Q: What does MS-B86bl give for trigonal Sc-Ni-Zn compound Sc3NiZn2 (space group P-3m1, No. 164)?
A: The atomic volume is 17.8 Å³/atom.

Task: estimate the r2SCAN+U result for rhombohedral ScMo(BO3)2 (space group R-3, No. 148).
Answer: atomic volume 10.1 Å³/atom

Q: What does r2SCAN+rVV10 give for triclinic C17H14AuClN2 (space group P-1, No. 2)?
A: The atomic volume is 10.4 Å³/atom.

Q: What does DFT-r2SCAN give for hexagonal gadolinium trihydride (GdH3) (space group P63/mmc, No. 194) (+2% (0001) biaxial strain)?
A: The atomic volume is 10.4 Å³/atom.
Measurements on unstrained GdH3 (P-3c1) find a volume of 10.13 Å³/atom (diffraction).

Task: estimate the DFT-r2SCAN result for copper aluminate spinel.
Answer: atomic volume 9.4 Å³/atom
Experiment gives it a volume of 9.40 Å³/atom (diffraction).

Task: estimate the DFT-r2SCAN result for tetragonal Nd2Mn3CuGe4 (neodymium manganese copper germanide) (space group P-4m2, No. 115).
Answer: atomic volume 18.6 Å³/atom

Q: What does DFT-r2SCAN give for hexagonal CrNb14N15 (chromium niobium nitride) (space group P-62m, No. 189)?
A: The atomic volume is 11.3 Å³/atom.

Task: estimate the SevenNet-l3i5 (machine-learned potential) result for monoclinic Y-Co-Rh-Pd compound Y4CoRhPd (space group P2/m, No. 10).
Answer: atomic volume 23.3 Å³/atom